First-principles data

Calculations on Li3Fe4CrO8 in C2/m with HSE06 yield a largest sphere-integrated Fe moment magnitude of 4.01 μ_B, a largest sphere-integrated Cr moment magnitude of 2.48 μ_B and a largest sphere-integrated O moment magnitude of 0.21 μ_B.
With HSE06+SOC, we obtain for electron carriers in Ti3GaC2 in P6_3/mmc, no. 194 an absolute Seebeck coefficient S(T = 600 K) at doping level N = 1e+18 cm⁻³ of 15 μV/K, an absolute Seebeck coefficient S(T = 600 K) at doping level N = 1e+19 cm⁻³ of 15 μV/K, an absolute Seebeck coefficient S(T = 600 K) at doping level N = 1e+20 cm⁻³ of 15 μV/K and an absolute Seebeck coefficient S(T = 600 K) at doping level N = 1e+21 cm⁻³ of 14 μV/K.
Calculations on Ta6CrRu in I4/mmm with r2SCAN yield a density of states at the Fermi level of 0.57 per eV per atom.
With r2SCAN+rVV10, we obtain for C12H26S2 in P-1, no. 2 a hole mass m_h at 14° off the b-axis of 3.2 mₑ and a m* of holes at 14° from the normal to (100) of 4.7 mₑ.
With r2SCAN, we obtain for CrCo6Ga5 in Cmmm, no. 65 a NN Co–Ga separation of 2.44 Å and a NN Cr–Co separation of 2.49 Å.
Calculations on the MnSnF6(01-12) surface in R-3, no. 148 (top layer F, then 2 F, from the bulk band edges) with r2SCAN+U yield a conduction band minimum below the vacuum level of 5.13 eV.
With r2SCAN, we obtain for K2LiGaAs2 in Cmce a density-of-states mass of conduction electrons of 0.18 mₑ, a N_c at room temperature of 1.9e+18 cm⁻³, an energy separation to the next conduction band of 0.14 eV, a m_h* of 0.76 mₑ, a DOS effective mass m*_DOS (holes) of 1.4 mₑ and a valence band effective density of states N_v at room temperature of 4.4e+19 cm⁻³.
Calculations on In2ZrBr6 in R-3, no. 148 with r2SCAN+rVV10 yield a calculated energy band gap of 2.29 eV.
Experimentally, MnO2 (pyrolusite, P42/mnm) has a refractive index of 2.4 (at 589 nm). Calculations on hollandite-type MnO2 with HSE06 yield an ε_∞ of 6.24, a refractive index of 2.50, a n_max − n_min of 0.359, a sub-bandgap reflectance of 0.183 and an electronic contribution to the polarizability of 5.13 Å³ per formula unit.
With r2SCAN+rVV10, we obtain for the (103) surface of Ho2Mg in I4/mmm a surface energy of 1.12 J m-2.
With r2SCAN+rVV10, we obtain for HgGa2Te2S2 in C2, no. 5 a NN Ga–S separation of 2.30 Å, a NN Ga–Te separation of 2.60 Å and a NN Hg–S separation of 2.66 Å.
Calculations on CaH2Br2 in P-1 with r2SCAN shifted to the HSE06 gap yield a direct absorption onset at α = 1 μm⁻¹ of 6.29 eV, a calculated blueshift of the absorption onset from the bandgap of 0.18 eV, a direct absorption onset at α = 10 μm⁻¹ of 6.54 eV, an optical absorption coefficient for vertical transitions at a wavelength of 589 nm of 0.00 per μm and a maximum theoretical PV efficiency for a 0.5-micrometer-thick absorber (direct absorption only) of 0.0 %.
With PBEsol, we obtain for RuRh4 in I4/m a mean density of states in a window of roughly ±0.2 eV centred on E_F of 1.181 states/eV per atom, a shear modulus (VRH average) of 187.7 GPa, an E_VRH of 467.5 GPa, an elastic stiffness constant C11 of 524.2 GPa, an elastic stiffness constant C12 of 181.7 GPa and an elastic stiffness constant C13 of 212.6 GPa.
Calculations on LiScS2 in R-3m, no. 166 with r2SCAN+SOC yield a spin-orbit splitting energy Δ_0 of the valence band of 0.096 eV, a valence-band spin splitting of 0.00 meV, an α (VB spin splitting) of 0.00 eV Å, a conduction-band spin splitting Δ_c of 0.00 meV and a conduction-band spin-splitting coefficient α of 0.00 eV Å.
Calculations on C4H4O5N in P-1 with r2SCAN+rVV10 yield a principal EFG component V_zz at the N site of -9.89 ×10²¹ V/m², a N-site field-gradient asymmetry parameter of 0.36, an abs(C_Q) for N of 4.89 MHz and a highest ν_NQR(N) of 4.10 MHz.
Calculations on Ge in P2_1/m, no. 11 with HSE12s yield a calculated energy band gap of 0.43 eV.
Calculations on BaUNpS6 in P-31c with r2SCAN+rVV10 shifted to the HSE06 gap yield a calculated blueshift of the absorption onset from the bandgap of 0.09 eV, a direct absorption onset at α = 10 μm⁻¹ of 2.37 eV, an optical absorption coefficient for vertical transitions at a wavelength of 589 nm of 0.00 per μm and a maximum theoretical PV efficiency for a 0.5-micrometer-thick absorber (direct absorption only) of 16.4 %.
With r2SCAN+rVV10, we obtain for C15H14N2O4 in C2/c an E above hull of 228 meV atom⁻¹, a cohesive energy of 5.06 eV per atom and a ρ of 1.50 g/cc.
With r2SCAN, we obtain for Sb6TeSe3 in Pm, no. 6 (+2.4% biaxial strain in the (100) plane) a mean atomic volume of 30.6 A^3/atom.
Calculations on MgCoBO4 in Pnma, no. 62 with r2SCAN+U yield a formation energy of -2.34 eV per atom.
Calculations on F replacing O in Hf2ON2 in P1, no. 1 (site 1a at 0.52 0.99 0.7) with r2SCAN with HSE06 band edges yield a (0/+1) donor level above the valence band of 3.15 eV and a (0/+1) donor level below the conduction band of 0.02 eV.
With LAK, we obtain for ScAsS2 in C2/c (remark: doubtful: it includes the strain energy of another functional's geometry) a formation energy of -1.10 eV per atom.
With r2SCAN+rVV10, we obtain for an YSe(100)/TiN(100) stack a separation work of 0.811 J m-2, a shortest distance across the interface of 2.54 Å and a Φ(YSe) − Φ(TiN) of -0.0244 eV.
Calculations on P4/mmm TlAlF4(001) on Pca21 HfO2(100) with r2SCAN+rVV10 yield a separation work of 0.26 J m-2, a shortest distance across the interface of 3.05 Å and an interface dipole of -0.54 eV.
Calculations on C10H6Br4Cl2HgN2 in P-4b2, no. 117 with r2SCAN+rVV10 shifted to the HSE06 gap yield a n_⊥c (λ = 589 nm) of 2.02 and a refractive index along the c axis at 589 nm of 1.78.
Calculations on AgCuHgSnS4 in I-4, no. 82 with r2SCAN+SOC (remark: The undoped crystal's own electrons and holes change the coefficient by 10 μV/K or more up to 10¹⁹ per cm³ at 300 K, up to 10²⁰ at 600 K and up to 10²⁰ at 900 K, and the second set's often at heavier doping and lower temperature too. Those values, of which some even have their sign reversed, hang on the gap, and on giving electrons and holes the same relaxation time. r2SCAN usually makes a gap too narrow. HSE06 gives these bands a gap of 0.72 eV) yield a Seebeck coefficient along a at zero doping and T = 300 K of -71 μV/K, a Seebeck coefficient along a at zero doping and T = 600 K of -57 μV/K, a Seebeck coefficient along a at zero doping and T = 900 K of -50 μV/K, a thermopower S (undoped, c direction, 300 K) of -77 μV/K, a thermopower S (undoped, c direction, 600 K) of -65 μV/K and a thermopower S (undoped, c direction, 900 K) of -59 μV/K.
In experiments on HoAu (Pm-3m), the volume is 22.20 Å³/atom (diffraction). With r2SCAN, we obtain for B2 HoAu a mean atomic volume of 22.4 A^3/atom.
Calculations on V3Mn2Al2 in R-3m, no. 166 with r2SCAN yield a modulus of elasticity in shear of 95.5 GPa, a Young modulus of 225 GPa, a Poisson's ratio of 0.18, a ρ of 5.51 g/cc, an incompressibility K of 115 GPa and an A_U of 0.38.
With r2SCAN+rVV10 with HSE06 band edges, we obtain for PbTi3O7(001)/BAs(111)A, coincidence cell 2 a VBO (PbTi3O7 relative to BAs) of -2.05 eV and a CBO (PbTi3O7 relative to BAs) of -0.513 eV.
With r2SCAN+rVV10, we obtain for NaY2US6 in R3 a density-of-states mass of conduction electrons of 9.6 mₑ, a N_c at room temperature of 7.4e+20 cm⁻³, an energy of the next same-spin conduction band above the lowest conduction band of 0.02 eV, a separation between the spin-up and spin-down conduction band minima of 0.45 eV, a DOS effective mass m*_DOS (holes) of 26 mₑ and a valence band effective density of states N_v at room temperature of 3.4e+21 cm⁻³.
With r2SCAN+rVV10, we obtain for FrTl3Br4 in Cmmm, no. 65 a mean atomic volume of 39.3 A^3/atom.
Calculations on Ga3Al2Bi2Sb3 in C2, no. 5 with r2SCAN yield an average distance d_avg from Sb to the 4 nearest atoms of 2.670 Å and an average distance d_avg from Bi to the 4 nearest atoms of 2.741 Å.